Computed values

According to r2SCAN+rVV10, MoSn₃O₆ (P-1, triclinic) has a calculated least direct gap of 0.61 eV.
According to r2SCAN+rVV10, BiY₃As (Pnma, orthorhombic) has a states at the Fermi level of 0.65 per eV per atom.
According to r2SCAN+rVV10, R-3m CdCl2(0001) on P-4m2 AlGaAs2(112) [zincblende (110)] has a work of separation of 0.177 J/m², a shortest distance across of 3.58 Å and an interface dipole of -0.0421 eV.
According to r2SCAN+rVV10, BaInTiNbO6 (R3m) has a volume of 13 Å³/atom.
As measured, Ir3Ta (Pm-3m) has a volume of 14.67 Å³/atom (diffraction). According to OFR2, Ir₃Ta (I4/mmm, tetragonal) has a volume of 15 Å³/atom.
At the SCAN+rVV10 level, a neutral Sn vacancy in Ti6GaSn2 (P31m) (27-atom cell) shows a density of states within about 0.4 eV of the Fermi level of 1.062 states/eV per atom.
At the r2SCAN level, SnRb₂Si₃O₉ (P6₃/m, hexagonal) shows an energy of formation of -2.7 eV/atom.
According to r2SCAN+rVV10, Ir(110)/monolayer WSe₂ has a unrelaxed work of separation of 1.31 J/m², a spacing of 2.37 Å and a work function of the contact of 4.98 eV.
According to r2SCAN+rVV10, Ni2InSb3 (C2221) has a net moment of 0.0 μB/atom.
At the HSE06 level, TaVSi (P-62m) shows a calculated band gap of 0.0 eV.
According to r2SCAN, Pt₂Nb₅Ta (P-4m2, tetragonal) has a mean Bader basin volume (Ta) of 15.8 Å³, a mean Bader basin volume (Nb) of 15.2 Å³ and a mean Bader basin volume (Pt) of 23.2 Å³.
According to r2SCAN, ZnRh₃Sr₂ (R-3m, rhombohedral) has a permittivity at 633 nm (ε1) of -3.9 and a permittivity at 633 nm (ε2) of 18.
At the r2SCAN level, Ti₃HfN₄ (Pm-3m, cubic) (at a temperature of 300 K) shows a median free path (heat carriers) of 130 nm, a median speed (heat carriers) of 3.7 km/s and a median lifetime (heat carriers) of 35 ps.
According to PET-MAD-S 1.6 (machine-learned potential), MgCd₂Se₂Te (Imm2, orthorhombic) has an energy of formation of -0.9 eV/atom.
According to r2SCAN+rVV10, MgCaSe₂ (Cmcm, orthorhombic) has an energy of formation of -1.8 eV/atom.
According to r2SCAN+rVV10 shifted to the HSE06 gap, Pu₂Cs₃Br₉ (P-3m1, trigonal) has an onset of direct absorption at 1 per μm of 3.58 eV, a calculated onset above band gap of 0.27 eV, an onset of direct absorption at 10 per μm of 5.48 eV, a direct absorption at 589 nm of 0.00 per μm and an efficiency of an ideal solar cell 0.5 μm thick by direct absorption of 0.6 %.